Simulation summary

At the r2SCAN level, Ca₆Ga₂Ge [Immm] shows an energy above hull of 94 meV/atom, a cohesive energy of 2.87 eV/atom and a density of 2.80 g/cm³.
At the r2SCAN, from the optical spectrum level, Pd7Se4 [P21212] shows a plasma energy of the free electrons of 2.29 eV.
At the RS-DDH level, In_V in lutetium vanadate [C2/c] (1 of 4 replaced) shows a calculated widest gap near the Fermi level of 2.370 eV, a calculated gap between filled and empty levels of 2.370 eV, a net spin moment of the cell of 2 μB and a largest spin moment on one atom of 0.715 μB. Experimentally, undoped LuVO4 (I41/amd) has a band gap of 3.87 eV (luminescence excitation spectra).
According to HSE06, Pd₂VTe₃ [P2₁/m] has a calculated band gap of 0.00 eV.
According to r2SCAN + spin-orbit coupling, barium zinc niobium oxide [P3̄m1] has a valence spin splitting of 0.00 meV, a valence spin splitting coefficient α of 0.00 eV Å, a conduction spin splitting of 0.00 meV and a conduction spin splitting coefficient α of 0.00 eV Å.
According to r2SCAN with HSE06 band edges, Zr_Y in PbFCl-type yttrium sulfofluoride (growth conditions giving the lowest defect formation energy) (remark: further charges may be stable) has a formation energy with Fermi level in mid gap of -0.03 eV.
At the r2SCAN+rVV10 level, KDy2Cl7 [P21/c] (at 300 K) shows a median speed (heat carriers along the best direction) of 1.2 km/s and a median lifetime (heat carriers along the best direction) of 1.9 ps.
At the rVV10 level, C₄H₉NO₂Se [P1̄] (+1% [010] uniaxial strain) (remark: doubtful) shows a mean electron effective mass of 2.09 electron masses.
At the r2SCAN level, Ni substituting for Cu in Sr2Cu2CoO2S2 [I4/mmm] (1 in 8) (remark: doubtful: the cell isn't fully relaxed) shows a density of states within about 0.4 eV of the Fermi level of 0.107 states/eV per atom, a spin polarisation near the Fermi level of -84.37 %, a net spin moment of the cell of 9 μB and a largest spin moment on one atom of 2.433 μB.
At the Meep, on r2SCAN level, Sc₂BiO [P4/nmm] (gap: HSE06) shows a mask's difference in best focus between two pitches of 10.3 nm and a contrast of the mask's dense lines of 93.8 %.
According to r2SCAN+rVV10, against HSE06's band edges, P_S in Cs₂MgHg₂S₄ [Ibam] has a peak energy of the acceptor's emission of 1.37 eV and a defect's classical barrier to capture of 0.63 eV.
At the HSE06 level, Tl₄HgPu₃O₁₂ [Im3̄m] shows a calculated band gap of 1.33 eV.